DFT results

Measurements on PtSi (Pnma) find a plasma energy of 3.69 eV (film, IR ellipsometry). Within r2SCAN meta-GGA, orthorhombic PtSi [Pnma, #62] is found to have a Drude plasma energy ħΩ_p of 4.84 eV, a Fermi velocity v$_F$ (rms) of 7.84 ×10⁵ m/s, a ρ$_{0λ}$ product of 17.1 ×10⁻¹⁶ Ω m², a smallest principal plasma frequency of 4.58 eV, a maximum Drude plasma frequency of 4.99 eV and a resistivity–mean free path product along the best axis of 15.4 ×10⁻¹⁶ Ω m². Zr$_2$Re [P4$_2$/mnm, #136] was studied in r2SCAN meta-GGA, where its Drude plasma energy ħΩ_p equals 2.09 eV, its Fermi velocity v$_F$ (rms) equals 1.89 ×10⁵ m/s, its ρ$_{0λ}$ product equals 23.3 ×10⁻¹⁶ Ω m², its smallest principal plasma frequency equals 2.01 eV, its maximum Drude plasma frequency equals 2.25 eV and its resistivity–mean free path product along the best axis equals 20.0 ×10⁻¹⁶ Ω m². Within r2SCAN meta-GGA, YNi$_2$Ge [P6$_3$/mmc, #194] is found to have a Drude plasma energy ħΩ_p of 5.21 eV, a Fermi velocity v$_F$ (rms) of 5.43 ×10⁵ m/s, a ρ$_{0λ}$ product of 10.8 ×10⁻¹⁶ Ω m², a smallest principal plasma frequency of 4.28 eV, a maximum Drude plasma frequency of 5.62 eV and a resistivity–mean free path product along the best axis of 9.27 ×10⁻¹⁶ Ω m². Within r2SCAN meta-GGA, Y$_3$PdCu$_2$ [P4/mmm, #123] is found to have a Drude plasma energy ħΩ_p of 4.95 eV, a Fermi velocity v$_F$ (rms) of 5.33 ×10⁵ m/s, a ρ$_{0λ}$ product of 11.3 ×10⁻¹⁶ Ω m², a smallest principal plasma frequency of 4.15 eV, a maximum Drude plasma frequency of 5.30 eV and a resistivity–mean free path product along the best axis of 9.98 ×10⁻¹⁶ Ω m². Within r2SCAN+rVV10, In2Sn2Bi [I4/mmm] is found to have a Drude plasma energy ħΩ_p of 8.08 eV, a Fermi velocity v$_F$ (rms) of 12.5 ×10⁵ m/s, a ρ$_{0λ}$ product of 9.84 ×10⁻¹⁶ Ω m², a smallest principal plasma frequency of 6.84 eV, a maximum Drude plasma frequency of 8.63 eV and a resistivity–mean free path product along the best axis of 8.65 ×10⁻¹⁶ Ω m². Within r2SCAN meta-GGA, Zr$_3$Ir$_2$CuZnGa$_2$ [Amm2, #38] is found to have a Drude plasma energy ħΩ_p of 3.07 eV, a Fermi velocity v$_F$ (rms) of 3.35 ×10⁵ m/s, a ρ$_{0λ}$ product of 21.6 ×10⁻¹⁶ Ω m², a smallest principal plasma frequency of 1.54 eV, a maximum Drude plasma frequency of 4.76 eV and a resistivity–mean free path product along the best axis of 10.0 ×10⁻¹⁶ Ω m². Cu8ZnGe2 [Immm] was studied in r2SCAN meta-GGA, where its Drude plasma energy ħΩ_p equals 6.37 eV, its Fermi velocity v$_F$ (rms) equals 8.30 ×10⁵ m/s, its ρ$_{0λ}$ product equals 10.5 ×10⁻¹⁶ Ω m², its smallest principal plasma frequency equals 5.91 eV, its maximum Drude plasma frequency equals 7.15 eV and its resistivity–mean free path product along the best axis equals 8.64 ×10⁻¹⁶ Ω m². Within r2SCAN meta-GGA, SrRu$_2$Al$_9$ [P6/mmm, #191] is found to have a Drude plasma energy ħΩ_p of 3.74 eV, a Fermi velocity v$_F$ (rms) of 5.52 ×10⁵ m/s, a ρ$_{0λ}$ product of 21.5 ×10⁻¹⁶ Ω m², a smallest principal plasma frequency of 3.30 eV, a maximum Drude plasma frequency of 4.48 eV and a resistivity–mean free path product along the best axis of 15.2 ×10⁻¹⁶ Ω m². Sr$_4$Ga$_3$Al [Pmm2, #25] was studied in r2SCAN meta-GGA, where its Drude plasma energy ħΩ_p equals 2.82 eV, its Fermi velocity v$_F$ (rms) equals 3.53 ×10⁵ m/s, its ρ$_{0λ}$ product equals 23.7 ×10⁻¹⁶ Ω m², its smallest principal plasma frequency equals 1.93 eV, its maximum Drude plasma frequency equals 3.45 eV and its resistivity–mean free path product along the best axis equals 15.7 ×10⁻¹⁶ Ω m². La$_8$Co$_3$Au$_2$ [C2/m, #12] was studied in r2SCAN meta-GGA, where its Drude plasma energy ħΩ_p equals 1.94 eV, its Fermi velocity v$_F$ (rms) equals 2.13 ×10⁵ m/s, its ρ$_{0λ}$ product equals 31.1 ×10⁻¹⁶ Ω m², its smallest principal plasma frequency equals 1.82 eV, its maximum Drude plasma frequency equals 2.12 eV and its resistivity–mean free path product along the best axis equals 26.5 ×10⁻¹⁶ Ω m². Within r2SCAN meta-GGA, SrLaNi2Sn4 [Amm2] is found to have a Drude plasma energy ħΩ_p of 4.07 eV, a Fermi velocity v$_F$ (rms) of 5.95 ×10⁵ m/s, a ρ$_{0λ}$ product of 18.3 ×10⁻¹⁶ Ω m², a smallest principal plasma frequency of 3.13 eV, a maximum Drude plasma frequency of 4.59 eV and a resistivity–mean free path product along the best axis of 14.0 ×10⁻¹⁶ Ω m². TiNbCu$_2$Sn$_4$ [P4mm, #99] was studied in r2SCAN meta-GGA, where its Drude plasma energy ħΩ_p equals 2.38 eV, its Fermi velocity v$_F$ (rms) equals 3.64 ×10⁵ m/s, its ρ$_{0λ}$ product equals 33.8 ×10⁻¹⁶ Ω m², its smallest principal plasma frequency equals 1.68 eV, its maximum Drude plasma frequency equals 2.67 eV and its resistivity–mean free path product along the best axis equals 27.6 ×10⁻¹⁶ Ω m².